compound  symmetry  system  experiment  theory  average volume per atom [Å³ per atom]
LuAlSi2O7  C2  -  -  BLYP  11
Hf3Fe8Si  R3m  -  -  r2SCAN  14
Ta7Ni  I4/mmm  -  -  BEEF-vdW  17
Na3Os2Sb5  P1  -  -  r2SCAN  25
YbGaGe  P6_3/mmc  -  -  r2SCAN  21
Co2AsTe  P-6m2  -  -  r2SCAN  17
AsO2  Pmna  4.5 GPa  AsO2 (Pnma) at ambient pressure: volume = 13.63 Å³/atom (diffraction)  r2SCAN+D3(BJ)  12
Ti2ZnN  R-3m  +0.8% axial strain in the [1-100] direction  -  r2SCAN  13
PF3  Ama2  at 4 GPa  -  HSE06+D3  14
SrPt2Zn3  Cmcm  -  -  r2SCAN  19
Cs2TiF6  Fm-3m  -  Cs2TiF6 (P-3m1): volume = 18.59 Å³/atom (295 K, diffraction)  r2SCAN  20
Ag2HgGeS2Te2  Fmm2  -  -  r2SCAN  28
Fr2SiSb2  Ibam  -  -  r2SCAN+rVV10  44
GeSi2C2Sn  I-4m2  -  -  HISS  15
NbS  P-6m2  biaxial ε_∥ = +2%, (10-10) plane  unstrained NbS (P-6m2): volume = 15.55 Å³/atom (diffraction)  MS-B86bl  16
Hf4C3N  Pm-3m  -  -  rev-vdW-DF2  12
FePt3Pd12  P4/mmm  -  -  MACE-MPA-0 (machine-learned potential)  15
La3GeSeS  C2  -  -  BEEF-vdW  29
Cd2SiS4  I-4  -  -  r2SCAN+rVV10  23
LiScGeO4  Pnma  -  -  HSE06  11
BaSn2O2(OH)2  P2_1/m  -  BaSn2O2(OH)2 (P21): volume = 16.62 Å³/atom (diffraction)  r2SCAN+rVV10  16
K5AtCl4  R-3m  -  -  r2SCAN+rVV10  33
Y3AsBi2  P-3m1  -  -  LDA  27
Hf5Zr3Pt2Cu2  Cm  4.5 GPa  -  r2SCAN  19